Crystal & Space group & Case & Method & Result & experimental value \\
\hline
U$_{3}$Rh$_{2}$HgZn$_{3}$ intermetallic & P-62m & - & PET-OMat, quasi-harmonic to first order, at constant pressure, on a structure that the potential relaxed and DFT didn't & molar heat capacity C$_{p}$ at 300 K using a machine-learning force field 226.8 J/(mol K) & - \\
LaAgSb$_{2}$ (lanthanum silver antimonide) & P4/nmm & - & PET-OMAD-S (machine-learned potential) & lowest zone-center optical phonon frequency (negative if imaginary) 47.84 cm⁻¹; coefficient of linear expansion at 300 K averaged over the three principal axes 14.83 10⁻⁶/K; Grüneisen coefficient at a temperature of 300 K 1.835; C$_{p}$(300 K) 100.28 J/(mol K); third-law entropy at 298.15 K 186.28 J/(mol K) & linear thermal expansion coefficient = 15 10⁻⁶/K (single crystal, 300 K, capacitive dilatometry of Bud'ko et al.) \\
rock-salt SnAs & Fm-3m & - & PBEsol, quasi-harmonic to first order, at constant pressure & isobaric heat capacity C$_{p}$ at 300 K (PBEsol) 50.8 J/(mol K) & - \\
Hg$_{2}$Ta$_{2}$O$_{7}$ (mercury tantalum oxide) & Fd-3m & - & a learned potential, harmonic, on a structure that the potential relaxed and DFT didn't & edge ratio ν$_{high}$/ν$_{low}$ of the lowest-lying vibrational band gap predicted by an ML potential (1 for a gapless spectrum) 1.01; MLIP zero-point energy E$_{ZPE}$ 57.5 meV per atom; vibrational entropy at 298 K from a machine-learning potential 286 J/(mol K) & - \\
Co$_{2}$NiBe$_{3}$ intermetallic & Cmcm & element: Ni & a learned potential, harmonic, at constant volume, on a structure that the potential relaxed and DFT didn't & harmonic phonon heat capacity at 298 K calculated with a machine-learned potential 115.2 J/(mol K) & - \\
K$_{4}$MgSb$_{2}$ (potassium magnesium antimonide) & R-3m & element: K & PBEsol, harmonic & top-to-bottom frequency ratio of the lowest-lying gap in the PBEsol phonon spectrum (1 when there is no gap) 1.05; zero-point vibrational energy calculated with PBEsol 18.4 meV per atom; PBEsol vibrational entropy S$_{vib}$ at 298 K 335.3 J/(mol K); vibrational heat capacity at 298 K from PBEsol harmonic phonon calculations 170.1 J/(mol K); K-projected mean phonon frequency from PBEsol 89 cm⁻¹; single-axis r.m.s. vibration amplitude of potassium at 298 K calculated with the PBEsol functional 0.209 angstrom & - \\
NbW & Pm-3m & - & GGA-PBEsol & coefficient of linear expansion at 300 K averaged over the three principal axes 5.365 10⁻⁶/K; Grüneisen coefficient at a temperature of 300 K 1.685; C$_{p}$(300 K) 48.04 J/(mol K); third-law entropy at 298.15 K 63.02 J/(mol K) & - \\
BaCaAu$_{2}$ intermetallic & Pmmn & - & PET-OMAD, harmonic, on a structure that the potential relaxed and DFT didn't & edge ratio ν$_{high}$/ν$_{low}$ of the lowest-lying vibrational band gap predicted by an ML potential (1 for a gapless spectrum) 1.1; MLIP zero-point energy E$_{ZPE}$ 15.5 meV per atom; vibrational entropy at 298 K from a machine-learning potential 203.2 J/(mol K) & - \\